Calculated properties

Within r2SCAN, BaCaMg2Si2 (No. 164) is found to have a quadrupole coupling size (Ca) of 0.203 MHz, a highest NQR line (Ca) of 0.043 MHz, a field gradient Vzz (Mg) of 1.98 ×10²¹ V/m², a field gradient's asymmetry (Mg) of 0.00, a quadrupole coupling size (Mg) of 9.51 MHz and a highest NQR line (Mg) of 2.85 MHz. Al8CoO16Zn3 (No. 115) was studied in r²SCAN+U, where its net moment equals 0.0 μB per atom. Within r²SCAN+rVV10, YMg(100) on a CaMoO4(001) substrate (remark: this method failed a lab check: work of separation) is found to have a work of separation of 3.31 J/m². Within LDA, kotulskite (palladium monotelluride) (No. 194) is found to have a volume of 20 Å³ per atom. In experiments on PdTe (P63/mmc), the volume is 21.17 Å³/atom (diffraction). diamond (carbon) ([001]–[110] shear strain: +1.12%) was studied in evGW0@r²SCAN, where its computed smallest direct gap equals 7.460 eV. Experiment gives unstrained C (diamond, Fd-3m) a smallest direct gap of 7.3 eV (298 K). Mg4YZn2 (No. 65) was studied in r2SCAN, where its bulk modulus equals 52 GPa. Within r2SCAN, Pd12Sc3Sn (No. 123) is found to have a plasma frequency of 3.50 eV, a rms Fermi velocity of 3.64 ×10⁵ m/s, a resistivity times mean free path of 17.2 ×10⁻¹⁶ Ω m², a lowest plasma frequency of 2.98 eV, a highest plasma frequency of 3.74 eV and a resistivity times mean free path along best axis of 16.0 ×10⁻¹⁶ Ω m². Ca4Pd (Ibam) was studied in r2SCAN, where its unscreened plasma energy of free electrons equals 3.24 eV, its least unscreened plasma energy over polarisations equals 2.77 eV, its lowest plasmon equals 8.51 eV, its plasmonic quality −ε1/ε2 at 633 nm equals 2.4, its sunlight absorbed by an opaque piece equals 26 % and its daylight through a 10 nm film equals 67 %.